Computed values

Bi2MgO4 (001) [No. 12] (top layer O, then Bi, from the bulk band edges) was studied in r2SCAN, where its surface ionization energy equals 5.54 eV.
SrYGa2 [Amm2] (on the lattice of SrCaGa2) was studied in PBEsol, where its mean distance to the nearest neighbour equals 2.933 Å and its mean distance from the Y site to its 6 nearest neighbours equals 3.071 Å.
Fr2SnTeSe2 [No. 12] was studied in r2SCAN+rVV10, where its band centre from the valence band top (filled shells, Te 5p) equals -0.82 eV, its electrons per atom (filled shells, Se 4p) equals 4.8 and its band centre from the valence band top (filled shells, Se 4p) equals -1.59 eV.
Ta5NbC6 [P-62m] was studied in r2SCAN, where its density of states within about 0.4 eV of the Fermi level equals 0.507 states/eV per atom and its highest zone-centre vibration of the computed cell equals 824.7 cm⁻¹.
Within r2SCAN+rVV10, RbLi2PuI6 [No. 146] is found to have a computed band gap of 1.04 eV.
Within r2SCAN and r2SCAN+rVV10, MgSnSb2 [No. 122] is found to have a static dielectric constant of 13.6.
V2F7 [No. 15] was studied in r2SCAN+U, where its hole mass (at 19° from the normal to the ab plane) equals 17 m_e and its hole mass (at 19° from a) equals 28 m_e.
MgPd [P4/mmm] was studied in r2SCAN, where its volume equals 15.7 Å³ per atom. Measurements on MgPd (Pm-3m) find a volume of 15.19 Å³/atom (diffraction).
Fe4Mo2O9 [P-1] was studied in r2SCANh, where its formation energy equals -1.82 eV per atom.
KEuCuH4 [No. 11] was studied in r2SCAN, where its energy above hull equals 0.0 meV/atom, its cohesive energy equals 2.74 eV/atom and its density equals 3.95 g/cm³.
Within r2SCAN with HSE06 band edges, largely disordered BaCr/a-HfSiO4, with 2 O/nm² at the interface (remark: a learned potential made the glass; doubtful) is found to have a hole barrier of 5.244 eV.
Within r2SCAN, SrCu4AsP2 [P4/mmm] is found to have a mean Bader charge (Sr) of 1.38 e, a mean Bader charge (Cu) of 0.23 e, a mean Bader charge (As) of -0.67 e and a mean Bader charge (P) of -0.81 e.
SrSi on Ga2AsSb(110) was studied in r2SCAN, where its interface energy equals -0.64 J/m².
Within r2SCAN+rVV10, Ba2SmSbO6 [No. 225] is found to have a density of 6.93 g/cm³ and an energy above competing phases of -100 meV/atom. Measurements on Ba2SmSbO6 (Fm-3m) find a density of 6.901 g/cm³.
C34H32N2S2 [No. 2] was studied in HSE06, where its computed band gap equals 2.44 eV.
Within r2SCAN+rVV10, CsRb2BiCl6 [No. 14] is found to have a formation energy of -1.91 eV per atom.
Within r2SCAN, LaCuGa3 [I-4m2] is found to have an electrons per atom (filled shells, La 5d) of 2.2, a band centre from the Fermi level (filled shells, La 5d) of -2.36 eV, an electrons per atom (filled shells, La 4f) of 0.2, a band centre from the Fermi level (filled shells, La 4f) of -1.72 eV, an electrons per atom (filled shells, Cu 3d) of 9.7 and a band centre from the Fermi level (filled shells, Cu 3d) of -3.14 eV.
ordered Mg0.5Hg0.5Se [No. 11] was studied in r2SCAN+rVV10, where its electron effective mass equals 0.12 electron masses.
Within PBEsol, chalcopyrite AgAlSe2 (+1.6% strain along [110], no Poisson relaxation) is found to have a median energy of the optical transitions of 4.852 eV, an energy relative to the unstrained cell of 1.759 meV/atom and a uniaxial stress, positive in tension of 1.486 GPa.
Within r2SCAN+rVV10, SiAs2 [No. 12] is found to have an electron mass within layers of 0.26 m_e, an electron density of states mass of 0.67 m_e, an effective density of conduction states at 300 K of 1.4e+19 per cm³, a distance to the next conduction band of 0.78 eV, a hole mass of 0.45 m_e and a hole mass within layers of 1.0 m_e.
MnRuCu3As [No. 26] was studied in r2SCAN, where its density equals 8.85 g/cm³, its energy above competing phases equals 49 meV/atom, its cohesive energy equals 4.16 eV/atom and its states at Fermi level equals 0.28 per eV per atom.
Within r2SCAN, NaInCl2F2 [No. 13] is found to have a formation energy of -2.23 eV per atom.
Within r2SCAN, Ca2Sc3Sn4 [No. 14] is found to have an elastic constant (C11) of 104 GPa, an elastic constant (C12) of 43.9 GPa, an elastic constant (C13) of 34.4 GPa, an elastic constant (C22) of 99.9 GPa, an elastic constant (C23) of 32.7 GPa and an elastic constant (C33) of 113 GPa.
Within AM05, a neutral silver vacancy (V_{Ag}) in AgAu3Cu2Sn2 [No. 6] (32-atom supercell, elemental reference states) (remark: doubtful: it includes the strain energy of another functional's geometry) is found to have a formation energy of 0.80 eV.
Within r2SCAN+rVV10, CsNO3 [R3m] is found to have a formation energy of -1.12 eV per atom. As measured, CsNO3 (P31) has a formation enthalpy of -506.1 kJ/mol (298.15 K, National Bureau of Standards evaluation of thermochemical measurements).
La8Si5Sb [No. 82] was studied in r2SCAN, where its reflectance (450 nm) equals 44 %, its reflectance (550 nm) equals 43 %, its reflectance (633 nm) equals 43 % and its reflectance (650 nm) equals 43 %.
Tl2HgSbS4 [No. 5] was studied in r2SCAN+rVV10, where its nearest neighbours (Sb–S) equals 2.46 Å, its nearest neighbours (Hg–S) equals 2.54 Å and its nearest neighbours (Tl–S) equals 2.87 Å.
Within r2SCAN+rVV10 with HSE06 band edges, P63/mmc Hf(0001) on R-3c Al2O3(0001) (remark: this method failed a lab check: a barrier's change between two metals on one substrate) is found to have an electron barrier of 3.77 eV and a hole barrier of 4.43 eV.
MgS2 (100) [No. 205] was studied in r2SCAN, where its surface energy equals 0.48 J/m².
NiAu2GaO6 [C2/c] was studied in HSE06, where its computed band gap equals 2.22 eV.
glassy 52.7Bi2O3-47.3GeO2 (mol%) was studied in r2SCAN+rVV10 (remark: a learned potential made the glass), where its density equals 7.509 g/cm³, its Young's modulus equals 50.4 GPa, its mean coordination of the cations equals 5.04, its mean bond length equals 2.175 Å and its formation energy equals -1.49 eV/atom.
P on Si's site in Mg2Al4Si5O18 [Cccm] (site 4a at 0 0 0.25, in the growth that favours it most) was studied in r2SCAN with HSE06 band edges, where its formation energy with Fermi level at valence band top (charge +1) equals -3.02 eV, its formation energy with Fermi level at valence band top (charge 0) equals 2.63 eV and its formation energy with Fermi level at valence band top (charge -1) equals 7.94 eV.